First-principles data

Crystal & Space group & Case & Functional & Result & measured \\
\hline
AgIn$_{0.233}$Al$_{0.767}$O$_{2}$ & R$\bar{3}$m & disordered solid solution & r2SCAN & formation energy -1.93 eV per atom & - \\
tetragonal Ta$_{2}$WSn(102) slab & P4$_{2}$/mmc & - & r2SCAN & surface energy 2.57 J/m² & - \\
Sb substituting for As at the Al$_{0.5}$Ga$_{0.5}$As/GaAs(001) heterointerface & - & sheet concentration of 1.56×10¹⁴ atoms/cm² & HSE06 & segregation energy (from the interior of GaAs) 0.00 eV; segregation energy (from the interior of Al0.5Ga0.5As) -0.13 eV; partition energy (inside Al0.5Ga0.5As less inside GaAs) 0.13 eV; shift of the band offsets (Al0.5Ga0.5As less GaAs) 0.00 eV & - \\
stibnite-type Bi$_{2}$S$_{3}$ & - & - & r²SCAN+rVV10 & electron effective mass 0.51 electron masses & electron mass 0.76 m_e (polycrystal, 3.4e+19 carriers per cm³, 295 K) \\
monoclinic Sr$_{2}$Pt$_{2}$In & C2/c & - & r2SCAN & interband ε2 (3 eV) 7.4; interband ε2 (5 eV) 5.5 & - \\
monoclinic Ba$_{2}$B$_{4}$Se$_{13}$ & P2$_{1}$/c & As$_{Se}$ defect, 4e site (0.04, 0.15, 0.84) & r²SCAN with HSE06 band edges & transition level above valence band (+1/0) 0.29 eV; transition level below conduction band (+1/0) 1.96 eV; transition level above valence band (0/-1) 0.73 eV; transition level below conduction band (0/-1) 1.52 eV & - \\
cubic MgHfRhPt & F$\bar{4}$3m & - & r2SCAN & electrons per atom (filled shells, Hf 5d) 3.0; band centre from the Fermi level (filled shells, Hf 5d) -3.40 eV; electrons per atom (filled shells, Rh 4d) 8.5; band centre from the Fermi level (filled shells, Rh 4d) -2.79 eV; electrons per atom (filled shells, Pt 5d) 9.0; band centre from the Fermi level (filled shells, Pt 5d) -4.26 eV & - \\
rhombohedral Sr$_{3}$Cu$_{2}$Ga$_{7}$ & R$\bar{3}$m & - & r2SCAN & bulk modulus 60 GPa & - \\